DFT results

intermetallic TaFe2Pd [P4/mmm, no. 123] by r2SCAN => reflectance (450 nm) 61 %, reflectance (550 nm) 60 %, reflectance (633 nm) 57 %, reflectance (650 nm) 56 %
Pd5CdAl4 [P4/mmm] by r2SCAN => width of hyperbolic range 0.00 eV, mean interband ε2 from 800 to 2500 nm 16
aluminum vanadium oxide (AlV3O9) [C2/c, no. 15] by r2SCAN (remark: without LO-TO splitting) => highest zone-center phonon frequency 1053 cm-1
VB on top of diamond(111) by r2SCAN => interface energy 3.94 J/m²
GaAl3N4 [P-43m], N vacancy by r²SCAN with HSE06 band edges => transition level above valence band (+3/+2) 0.59 eV, transition level below conduction band (+3/+2) 4.04 eV, transition level above valence band (+2/+1) 0.89 eV, transition level below conduction band (+2/+1) 3.74 eV, transition level above valence band (+1/0) 3.90 eV, transition level below conduction band (+1/0) 0.73 eV
mercury zinc sulfide (HgZn3S4) [I-42m, no. 121] by r2SCAN => formation energy -0.78 eV/atom
intermetallic NdCuIn [P-62m, no. 189] by r2SCAN => mean Bader charge (Nd) 1.37 e, mean Bader charge (Cu) -0.90 e, mean Bader charge (In) -0.47 e
zinc-blende InSb [F-43m], (311) surface by r²SCAN+rVV10 => surface energy 0.64 J/m2
tetragonal germania by HSE06 => calculated smallest direct gap 3.780 eV; vs measured: band gap = 4.68 eV (rutile, 10 K, optical absorption)
Tl3(HSeO4)(SeO4) [Cm] by HSE06 => calculated band gap 4.88 eV
NbSbF10 [P-1, no. 2] by r²SCAN and r²SCAN+rVV10 => electronic permittivity 2.16, ionic permittivity 3.39, refractive index 1.47, birefringence 0.017, reflectance below the gap 0.036, electronic polarisability 11.4 Å³ per formula unit
CaMn2(P2O7)2 [P1, no. 1] by r²SCAN+U => elastic constant (C11) 74.2 GPa, elastic constant (C12) 27.2 GPa, elastic constant (C13) 29.5 GPa, elastic constant (C22) 159 GPa, elastic constant (C23) 26.1 GPa, elastic constant (C33) 73.3 GPa
intermetallic SrRhBi3 [Pmn21, no. 31] by r²SCAN+rVV10 => volume 28.6 Å³/atom
Y2ScInS6 [R3] by r2SCAN => strongest infrared line 249 cm-1, strongest infrared line's intensity 2776 km/mol, total infrared intensity 6850 km/mol, highest polar longitudinal frequency 363 cm-1
barium yttrium plutonium oxide (BaYPuO6) [P-31c, no. 163] by r²SCAN+U => magnetisation 0.074 T
platinum zinc silicide (Pt2ZnSi2) [P-3m1, no. 164], at 8 GPa by PBEsol => calculated band gap 0.00 eV
intermetallic YSc4Mg [P4/mmm, no. 123] by r2SCAN => log moment slope with log volume 0.31
magnesium molybdenum oxide (Mg3Mo2O9) [Pnma, no. 62], (101) surface by r2SCAN => surface ionization energy 6.38 eV
NbAsP [C2/m, no. 12] by r2SCAN => lattice constant a 9.089 Å, lattice constant b 3.343 Å, lattice constant c 7.729 Å, density 6.390 g/cm³, mean distance to the nearest neighbour 2.552 Å, β of the conventional cell 118.4 °
zirconium monotelluride [P-6m2, no. 187], dilute solid solution of aluminum by r2SCAN (remark: it replaces Te; with a chemical potential of -1.75 eV for the replaced atom) => heat of solution from its element 1.02 eV
potassium plutonium palladium hydride (K2PuPd3H12) [R-3m, no. 166] by r2SCAN => site moments (Pu) 4.40 μB, site moments (Pd) 0.03 μB
rubidium sodium plutonium oxide (Rb3NaPu2O9) [P-3m1, no. 164] by HSE06 => calculated band gap 2.80 eV
intermetallic ScZr2Cu3Al3 (011) surface [Amm2, no. 38], Al termination above Cu and Sc by r2SCAN => work function 4.41 eV
magnesium scandium molybdenum oxide (MgSc2MoO6) [P1, no. 1] by r²SCAN+U and HSE06 (remark: signs depend on the cell's orientation) => piezoelectric stress coefficient (e21) 0.02 C/m², piezoelectric stress coefficient (e22) 0.26 C/m², piezoelectric stress coefficient (e23) 0.15 C/m², piezoelectric stress coefficient (e24) 0.01 C/m², piezoelectric stress coefficient (e25) 0.01 C/m², piezoelectric stress coefficient (e26) 0.16 C/m²
magnesium hafnium phosphide (MgHf2P3) [P-3m1, no. 164] by r2SCAN => reflectance (450 nm) 39 %, reflectance (550 nm) 36 %, reflectance (633 nm) 32 %, reflectance (650 nm) 31 %
Sr2CaSbBr2Cl [P4/mmm] by PBEsol => mean electron effective mass 0.38 m_e
Sr2AgGe [P21/m] by r2SCAN => absorption of a small sphere in water (400 to 700 nm) 24 μm²/μm³, absorption of a small sphere in water (700 to 1350 nm) 5.3 μm²/μm³
Fe2WO6 [Pbcn] by r²SCAN+U => nearest neighbours (W–O) 1.88 Å, nearest neighbours (Fe–O) 1.94 Å
Sr2CeN2Cl2 [I4/mmm] by HSE06 => calculated least direct gap 2.64 eV, calculated band gap with spin-orbit coupling 2.54 eV, calculated least direct gap with spin-orbit coupling 2.54 eV
rubidium lithium gold hydride (Rb2LiAuH6) [I4/mmm, no. 139], uniaxial [100] strain of +1%, laterally clamped by HSE06 => calculated smallest direct gap 3.860 eV
beryllium copper aluminum telluride (Be2CuAlTe4) [I-42m, no. 121], at 1.5 GPa by PBEsol (remark: without LO-TO splitting) => highest zone-center phonon frequency 486 cm-1
CH3BCl5NSi [P21/m, no. 11] by r²SCAN+rVV10 => volume 17.6 Å³/atom; vs measured: volume = 18.13 Å³/atom (100 K, diffraction)